Crystal; Space group; Case; experiment; Method; Mean atomic volume [A^3/atom]
c-sodium tetrathioantimonate; -; -; Na3SbS4 (P-421c): volume = 23.39 Å³/atom (diffraction); PBEsol; 22.5
Li4Sc2MgB2; P-6m2; -; -; r²SCAN; 18.2
Mo (molybdenum); -; at 5 GPa; Mo (Im-3m) at ambient pressure: volume = 15.57 Å³/atom (diffraction); spline MEAM (force field); 15.6
Ba2B3S6F; P-6c2, hexagonal; -; -; HSE06; 27.9
Hf3MoN4; P-6m2, hexagonal; -; -; SevenNet-0 (machine-learned potential); 11.3
Bi2MgTiO6; Cm; -; -; vdW-DF3-opt2; 13.8
TiAsSe; C2/m; -; -; r2SCAN+rVV10; 17.7
wurtzite CdSe; P63mc; -; volume = 28.05 Å³/atom (diffraction); PET-OMAD-S (machine-learned potential); 28.2
YAg2B2C; I4/mmm, tetragonal; -; -; PET-OMat-S (machine-learned potential); 13.8
NaAlH4; I41/a; -; volume = 11.92 Å³/atom (diffraction); HSE06; 11.4
V2O5 (divanadium pentoxide); Pnma, orthorhombic; -; V2O5 (Pmmn): volume = 12.80 Å³/atom (292 K, diffraction); r2SCAN+rVV10; 12.1
KLaAuSb; F-43m, cubic; -; -; r2SCAN+rVV10; 29.1
MoW2; I4/mmm, tetragonal; -; -; PBEsol; 15.6
BGaAs2; P-4m2, tetragonal; -; -; PBE; 18.6
ZrWSi2; P-6m2, hexagonal; -; -; r2SCAN+rVV10; 17.2
Nb4Ru2CN; P-3m1, trigonal; -; -; r²SCAN; 13.7